tetragonal Zr2PtGa2 (space group P4/mbm) by r²SCAN => bandwidth of hyperbolic dispersion 0.00 eV, metric chroma (C*) 2, L* colour parameter 76, a* (redness/greenness) -1, CIE 1976 colour parameter b* -1, minimum principal-axis plasma energy ħω_p,min 2.03 eV
rhombohedral NaSbBr6 (space group R-3) by r2SCAN+rVV10 => mean atomic volume 30.7 Å³ per atom
rhombohedral NaZrReH6 (space group R3m) by r²SCAN => calculated E_g^dir 1.00 eV
cubic ordered Cs0.2Li0.8F (space group F-43m) by HSE => mean atomic volume 13.7 Å³ per atom
orthorhombic sodium hydrogen cyanamide (NaCN2H) (space group Pbcm) by r²SCAN => optical dielectric constant 2.48, frequency of the lowest-lying optical mode 65 cm^-1, highest zone-centre phonon wavenumber with the longitudinal-optical (LO) correction 3466 cm^-1, vibrational frequency of sodium moving in phase with its own copies 186 cm^-1
orthorhombic CsTaB2O6 (space group Pmn21) by HSE => calculated E_g^dir 5.37 eV, calculated band gap including spin-orbit coupling 5.01 eV, volumetric mass density 4.89 g/cm^3, energy above the convex hull of competing phases -23 meV per atom
rutile-type silica, -2.4% uniaxial deformation along [110] by GGA-PBEsol => softest optical mode frequency at q = 0 (negative if unstable) 211.5 cm^-1, lattice thermal conductivity at 300 K, averaged over x, y and z 97.68 W m-1 K-1, lattice thermal conductivity perpendicular to the c axis at 300 K 82.17 W m-1 K-1, c-axis lattice thermal conductivity at 300 K 128.7 W m-1 K-1, κ_l,avg (300 K, no isotope scattering) 100.1 W m-1 K-1 [measured: unstrained SiO2 (P42/mnm): thermal conductivity 80 W/(m K) (single crystal, 295 K, time-domain thermoreflectance)]
FeSi-type PdGa by PET-OMAD-S (machine-learned potential) => incompressibility 143 GPa
tetragonal Ag2CuSn (space group I-4m2) by GGA-PBEsol => incompressibility 107 GPa
rhombohedral lanthanum gallate, (11-20) surface, 11.2 Å thick layer by GGA-PBE => average nearest-neighbor distance ⟨d_NN⟩ 2.047 Å, distance between the top and bottom atomic planes of the slab 10.35 Å, shortest interatomic contact 1.905 Å
Ca2AsBr (space group R-3m) by GGA-PBE => net spin moment 0.00 Bohr magnetons per atom
monoclinic TaAsO (space group P21/c), (010) surface, 11.3 Å thick layer by r²SCAN => average nearest-neighbor distance ⟨d_NN⟩ 2.165 Å, distance between the top and bottom atomic planes of the slab 10.06 Å, shortest interatomic contact 1.858 Å
tetragonal BaMnZnP2 (space group P4/nmm) by r2SCAN linear response => Weiss temperature from linear-response exchange parameters -2990 K
rutile germanium dioxide (space group P42/mnm), (001)-plane biaxial strain: -1.5% by LDA => calculated VBM–CBM gap 1.72 eV [measured: unstrained GeO2 (rutile, P42/mnm): band gap 4.68 eV]
AlB2-type TaB2 (space group P6/mmm), +3.6% shear strain between [1-100] and [0001] by r²SCAN => electrical resistivity at 300 K 12.8 uOhm cm [measured: unstrained TaB2 (hexagonal, P6/mmm): resistivity 37 μΩ cm]
monoclinic AlBN2 (space group Pm) by rev-vdW-DF2 => calculated VBM–CBM gap 1.58 eV
CsCl-type LaTl (space group Pm-3m), (111) surface by GGA-PBE => surface energy 0.76 J/m²
monoclinic Cs4Sn3I2Br10 (space group C2/m) by r2SCAN+rVV10 => formation energy from the elements -1.33 eV atom⁻¹
cubic K2BaI4 (space group Fd-3m) by r²SCAN => volumetric mass density 3.12 g/cm^3, energy above the convex hull of competing phases 107 meV per atom, cohesive energy 3.02 eV atom⁻¹ [measured: K2BaI4 (I-43d): density 4.12 g/cm³ (Eu-doped)]
tetragonal MgCd2S3 (space group I-4m2) by GGA-PBEsol => softest optical mode frequency at q = 0 (negative if unstable) 50.95 cm^-1, lattice thermal conductivity at 300 K, averaged over x, y and z 9.143 W m-1 K-1, lattice thermal conductivity perpendicular to the c axis at 300 K 10.11 W m-1 K-1, κ_l,avg (300 K, no isotope scattering) 9.399 W m-1 K-1
trigonal Ga2CrAsTe3 (space group P3m1) by r2SCAN+rVV10 (remark: the magnetic order is undecided) => net spin moment 0.43 Bohr magnetons per atom
cubic cesium bromide (CsBr) (space group Pm-3m), using the CsCl cell parameters by PET-OMAD-S (machine-learned potential) => VRH shear modulus G 15.07 GPa, isotropic Young's modulus in the Voigt–Reuss–Hill (VRH) scheme 38.50 GPa, elastic stiffness constant C11 44.65 GPa, elastic stiffness constant C12 20.84 GPa, elastic stiffness constant C44 17.65 GPa, ν_H 0.277 [measured: CsBr (Pm-3m): C11 34.4 GPa (at 4.2 K, on a single crystal), C12 10.3 GPa (at 4.2 K, on a single crystal); unstrained CsBr (CsCl structure, Pm-3m): Poisson's ratio 0.266 (polycrystal, 298 K, Voigt-Reuss-Hill average of single-crystal constants, from single-crystal elastic constants); unstrained CsBr (CsCl type, Pm-3m): shear modulus 8.9 GPa (single crystal, 286 K, Hill average of single-crystal constants, ultrasonic pulse); unstrained CsBr (cubic, Pm-3m): Young's modulus 23 GPa (293 K, polycrystalline average calculated from single-crystal elastic data)]
hexagonal BaPtBi (space group P63/mmc) by r²SCAN => volumetric mass density 9.55 g/cm^3, energy above the convex hull of competing phases -8 meV per atom, cohesive energy 4.22 eV atom⁻¹, density of states at the Fermi level 0.72 per eV per atom
rhombohedral calcium stannate (CaSnO3) (space group R-3) by the Bethe-Salpeter equation (on r2SCAN's bands) => total oscillator strength per unit volume of the lowest-energy bright exciton 2.32 per nm³, singlet–triplet energy gap ΔE_ST 168.6 meV, f_osc (first bright exciton, optimal polarization) 3.5 per nm³, Bethe-Salpeter binding energy E_b of the first singlet exciton 0.519 eV, energy separation from S_1 to the first bright excitonic state 61 meV, splitting between the lowest singlet and the first non-dark singlet 61 meV
orthorhombic Ta2WNi2B (space group Cmcm) by GGA-PBE => net spin moment 0.00 Bohr magnetons per atom
orthorhombic Sr2ErRh2 (space group Immm) by r²SCAN (remark: 4f moments left out) => net spin moment 0.00 Bohr magnetons per atom
TiTaWAl5 (space group P4/mmm) by GGA-PBEsol => DOS within ~0.2 eV of E_F 0.544 states/eV per atom, VRH shear modulus G 63.70 GPa, isotropic Young's modulus in the Voigt–Reuss–Hill (VRH) scheme 166.1 GPa, elastic stiffness constant C11 190.6 GPa, elastic stiffness constant C12 161.4 GPa, elastic stiffness constant C13 92.22 GPa
orthorhombic Cd3Hf2O7 (space group Cmc21) by HSE => calculated E_g^dir 3.47 eV, calculated band gap including spin-orbit coupling 3.47 eV, volumetric mass density 8.62 g/cm^3, energy above the convex hull of competing phases 18 meV per atom
HfMo3N4 (space group P-6m2) by GGA-PBEsol => softest optical mode frequency at q = 0 (negative if unstable) 80.26 cm^-1, phonon contribution to the basal-plane electrical resistivity at 300 K 44.49 uOhm cm, phonon-limited electrical resistivity ρ_c at 300 K 525.5 uOhm cm, electron-phonon coupling strength λ 1.215, electronic MFP λ_e (T = 300 K) 2.562 nm
trigonal HfSSe (space group P3m1), ultrathin sheet, N = 5 layers by PET-OMat-S+D3(BJ) (machine-learned potential) => energy of cleavage 0.43 J/m²
SmTm (space group Fd-3m) by r²SCAN => mean atomic volume 31.7 Å³ per atom
strontium carbide-I by r²SCAN => elastic stiffness constant C11 90.77 GPa, elastic stiffness constant C12 32.54 GPa, elastic stiffness constant C13 15.87 GPa, elastic stiffness constant C33 185.9 GPa, elastic stiffness constant C44 -0.56 GPa